Calculated properties

## BiAl2Te4 (space group P4/nnc)
r²SCAN shifted to the HSE06 gap + spin-orbit coupling results
RI at 589 nm (polarization ⊥ c): 3.37
nc(589 nm): 3.21

## CuTl2I3 (space group #58)
r²SCAN+rVV10 shifted to the HSE06 gap results
refractive index along the a axis at 589 nm: 2.68
nb(589 nm): 2.61
nc(589 nm): 2.61

## Y3TeI7 (space group #156)
r²SCAN shifted to the HSE06 gap + spin-orbit coupling results
RI at 589 nm (polarization ⊥ c): 2.37
nc(589 nm): 2.27

## Cu2K2TeO6 (space group #12)
r²SCAN shifted to the HSE06 gap results
nc(589 nm): 1.72
refractive index along a* (λ = 589 nm): 1.83
nb(589 nm): 2.02

## C19H13BrO (space group #2)
r²SCAN+rVV10 shifted to the HSE06 gap results
refractive index at 589 nm nearly normal to the ac plane: 1.66
refractive index at 589 nm for light polarized at 12° to a: 1.98
principal refractive index at 589 nm (axis inclined 16° to c): 2.52

## ilmenite-type zinc tin trioxide (space group #148)
r²SCAN shifted to the HSE06 gap results
RI at 589 nm (polarization ⊥ c): 2.02
nc(589 nm): 1.98

## SrLa4Si3O13 (space group P63)
r²SCAN shifted to the HSE06 gap results
RI at 589 nm (polarization ⊥ c): 1.84
nc(589 nm): 1.83
measured: SrLa4Si3O13 (P63/m): refractive index 1.792 (single crystal, in the basal plane, Nd-doped laser crystal), refractive index 1.764 (single crystal, along c, Nd-doped laser crystal)

## SrMoO3 (space group C2/m)
r²SCAN+U shifted to the HSE06 gap results
refractive index along the a axis at 589 nm: 0.65
nb(589 nm): 2.60
refractive index at 589 nm normal to the ab plane: 2.63

## AcZnAsO (space group P4/nmm)
r²SCAN shifted to the HSE06 gap results
RI at 589 nm (polarization ⊥ c): 3.30
nc(589 nm): 2.93

## LaMnN3 (space group C2/m)
r²SCAN shifted to the HSE06 gap results
refractive index at 589 nm for light polarized at 18° to a: 2.83
principal refractive index at 589 nm (axis inclined 12° to c): 3.25
nb(589 nm): 4.36

## KGeF3 (space group #11)
r²SCAN+rVV10 shifted to the HSE06 gap results
principal refractive index at 589 nm (axis inclined 21° to c): 1.54
refractive index at 589 nm for light polarized at 30° to a: 1.60
nb(589 nm): 1.70

## Mo2Fe2Ca3O12 (space group #1)
r²SCAN+U shifted to the HSE06 gap results
principal refractive index at 589 nm (axis inclined 52° to c): 2.46
principal refractive index at 589 nm (axis inclined 39° to c): 2.49
real part of the refractive index at 589 nm with the electric field 38° off the b axis: 2.57

## Al2MgBr8 (space group #15)
r²SCAN+rVV10 shifted to the HSE06 gap results
refractive index along a* (λ = 589 nm): 1.82
nb(589 nm): 1.83
nc(589 nm): 1.85

## defect chalcopyrite cadmium gallium telluride (space group #82)
r²SCAN shifted to the HSE06 gap + spin-orbit coupling results
RI at 589 nm (polarization ⊥ c): 3.43
nc(589 nm): 3.51
measured: refractive index 3 (spectroscopic ellipsometry)

## epsilon-oxovanadium(V) phosphate (space group #9)
r²SCAN shifted to the HSE06 gap results
principal refractive index at 589 nm (axis inclined 25° to c): 2.10
refractive index at 589 nm for light polarized at 52° to a: 2.16
nb(589 nm): 2.17

## YLaO2I2 (space group #99)
r²SCAN shifted to the HSE06 gap + spin-orbit coupling results
RI at 589 nm (polarization ⊥ c): 2.19
nc(589 nm): 2.09